DFT results

Gd2CaO4 in Fd-3m was studied in r2SCAN meta-GGA, where its volume equals 16.5 Å³/atom. Within DFT (PBEsol), Ga2CuAsSeS in C222_1 is found to have a volume of 20.8 Å³/atom. Experiment gives C5H7BrO2 (P212121) a volume of 10.23 Å³/atom (100 K, diffraction). Within r2SCAN+rVV10, C5H7BrO2 in P2_12_12_1 is found to have a volume of 9.7 Å³/atom. Within MACE-MPA-0 (machine-learned potential), SnNiGe in F-43m is found to have a volume of 18.4 Å³/atom. BeNdSiBN4 in P31c was studied in r2SCAN meta-GGA, where its volume equals 10.9 Å³/atom. Experiment gives SrSeO4 (P21/c) a volume of 14.52 Å³/atom (diffraction). Within r2SCAN meta-GGA, SrSeO4 in P21/c is found to have a volume of 14.6 Å³/atom. AlAg3 in Cmmm was studied in optPBE-vdW, where its volume equals 17.4 Å³/atom. In the lab, MgSiP2 (I-42d) shows a volume of 20.65 Å³/atom (diffraction). Within r2SCAN meta-GGA, chalcopyrite magnesium silicon phosphide is found to have a volume of 20.9 Å³/atom. Pt4CaSrSb4 in P4mm (+1.5% (001) biaxial strain) was studied in r2SCAN meta-GGA, where its volume equals 23.3 Å³/atom. Within r2SCANh, CsRb2Hf3Ge3TaO16 in Cm is found to have a volume of 21.0 Å³/atom. Ni2PtCoFe2 in P4mm (-0.8% (110) biaxial strain) was studied in PET-OMat-S (machine-learned potential), where its volume equals 12.0 Å³/atom. Within r2SCAN meta-GGA, Au3Pd4Cr2 in C2/m is found to have a volume of 15.7 Å³/atom. As measured, KPb2Cl5 (P21/c) has a volume of 27.44 Å³/atom (diffraction). KPb2Cl5 in P21/c was studied in vdW-DF2, where its volume equals 29.8 Å³/atom. Experiment gives PbTe (Fm-3m) a volume of 33.73 Å³/atom (diffraction). altaite (lead(II) telluride) was studied in DFT-LDA, where its volume equals 32.4 Å³/atom. In experiments on In7Pt3 (Im-3m), the volume is 20.95 Å³/atom (293 K, diffraction). Within r2SCAN meta-GGA, In7Pt3 in Im-3m is found to have a volume of 21.5 Å³/atom. Sc4Sb3S in Cmmm was studied in DFT (PBEsol), where its volume equals 22.6 Å³/atom.